DFT results

| Formula | Space group | Functional | Result | measured |
|---|---|---|---|---|
| WMo$_{2}$Si$_{6}$ | C222, No. 21 | DFT-r2SCAN | energy above the hull (EAH) 43 meV per atom; cohesive energy (E$_{coh}$) 5.62 eV/atom; D(E$_{F}$) 0.007 per eV per atom; bare electronic specific heat coefficient γ 0.144 mJ/(mol K²); crystallographic density D$_{x}$ 7.54 g/cm^3; formation enthalpy with spin-orbit coupling -0.366 eV/atom | - |
| La$_{3}$Mg$_{7}$Ir$_{4}$ | C2/m, No. 12 | DFT-r2SCAN | energy above the hull (EAH) 35 meV per atom; cohesive energy (E$_{coh}$) 4.23 eV/atom; D(E$_{F}$) 0.39 per eV per atom; bare electronic specific heat coefficient γ 13.0 mJ/(mol K²); crystallographic density D$_{x}$ 7.46 g/cm^3; formation enthalpy with spin-orbit coupling -0.473 eV/atom | - |
| V$_{4}$Re | R-3m, No. 166 | DFT-r2SCAN | energy above the hull (EAH) 0.0 meV per atom; cohesive energy (E$_{coh}$) 5.51 eV/atom; D(E$_{F}$) 1.12 per eV per atom; bare electronic specific heat coefficient γ 13.25 mJ/(mol K²); crystallographic density D$_{x}$ 9.64 g/cm^3; formation enthalpy with spin-orbit coupling -0.252 eV/atom | - |
| Li$_{4}$Nd$_{3}$Ge$_{4}$ | Immm, No. 71 | DFT-r2SCAN | energy above the hull (EAH) 0.0 meV per atom; D(E$_{F}$) 0.24 per eV per atom; bare electronic specific heat coefficient γ 6.1 mJ/(mol K²); crystallographic density D$_{x}$ 5.59 g/cm^3 | - |
| Pd$_{2}$AuZn$_{3}$ | P4/mmm, No. 123 | DFT-r2SCAN | energy above the hull (EAH) 12 meV per atom; cohesive energy (E$_{coh}$) 3.14 eV/atom; D(E$_{F}$) 0.28 per eV per atom; bare electronic specific heat coefficient γ 3.96 mJ/(mol K²); crystallographic density D$_{x}$ 11.56 g/cm^3; formation enthalpy with spin-orbit coupling -0.464 eV/atom | - |
| InTe | Pm-3m | r2SCAN+rVV10 | energy above the hull (EAH) 322 meV per atom; cohesive energy (E$_{coh}$) 2.69 eV/atom; D(E$_{F}$) 0.58 per eV per atom; bare electronic specific heat coefficient γ 2.74 mJ/(mol K²); crystallographic density D$_{x}$ 7.17 g/cm^3; formation enthalpy with spin-orbit coupling -0.119 eV/atom | InTe (I4/mcm): density 6.29 g/cm³ (298 K), formation enthalpy -71.2 kJ/mol (298.15 K, direct synthesis in a calorimetric bomb) |
| Ni$_{7}$SnAs$_{2}$ | I4/mmm, No. 139 | DFT-r2SCAN | energy above the hull (EAH) 14 meV per atom; cohesive energy (E$_{coh}$) 4.35 eV/atom; D(E$_{F}$) 0.53 per eV per atom; bare electronic specific heat coefficient γ 12.5 mJ/(mol K²); crystallographic density D$_{x}$ 8.71 g/cm^3; formation enthalpy with spin-orbit coupling -0.196 eV/atom | - |
| Cs$_{2}$AuZnO | P2$_{1}$/m, No. 11 | r2SCAN+rVV10 | energy above the hull (EAH) 31 meV per atom; cohesive energy (E$_{coh}$) 2.84 eV/atom; D(E$_{F}$) 0.11 per eV per atom; bare electronic specific heat coefficient γ 1.25 mJ/(mol K²); crystallographic density D$_{x}$ 6.53 g/cm^3; formation enthalpy with spin-orbit coupling -0.848 eV/atom | - |
| Ni$_{5}$Pd$_{12}$Pt | C2/m, No. 12 | DFT-r2SCAN | energy above the hull (EAH) 41 meV per atom; cohesive energy (E$_{coh}$) 4.34 eV/atom; D(E$_{F}$) 0.79 per eV per atom; bare electronic specific heat coefficient γ 33.5 mJ/(mol K²); crystallographic density D$_{x}$ 11.61 g/cm^3; formation enthalpy with spin-orbit coupling 0.006 eV/atom | - |
| Mg4ZrAg | P4/mmm | DFT-r2SCAN | energy above the hull (EAH) 26 meV per atom; cohesive energy (E$_{coh}$) 2.64 eV/atom; D(E$_{F}$) 0.46 per eV per atom; bare electronic specific heat coefficient γ 6.48 mJ/(mol K²); crystallographic density D$_{x}$ 3.96 g/cm^3 | - |
| Ag$_{2}$Au$_{7}$ | P-31m, No. 162 | DFT-r2SCAN | energy above the hull (EAH) 12 meV per atom; cohesive energy (E$_{coh}$) 3.34 eV/atom; D(E$_{F}$) 0.26 per eV per atom; bare electronic specific heat coefficient γ 5.49 mJ/(mol K²); crystallographic density D$_{x}$ 16.85 g/cm^3; formation enthalpy with spin-orbit coupling -0.039 eV/atom | - |
| CaPt$_{3}$P | P4mm, No. 99 | DFT-r2SCAN | energy above the hull (EAH) 0.0 meV per atom; cohesive energy (E$_{coh}$) 5.47 eV/atom; D(E$_{F}$) 0.50 per eV per atom; bare electronic specific heat coefficient γ 5.90 mJ/(mol K²); crystallographic density D$_{x}$ 12.48 g/cm^3; formation enthalpy with spin-orbit coupling -0.930 eV/atom | - |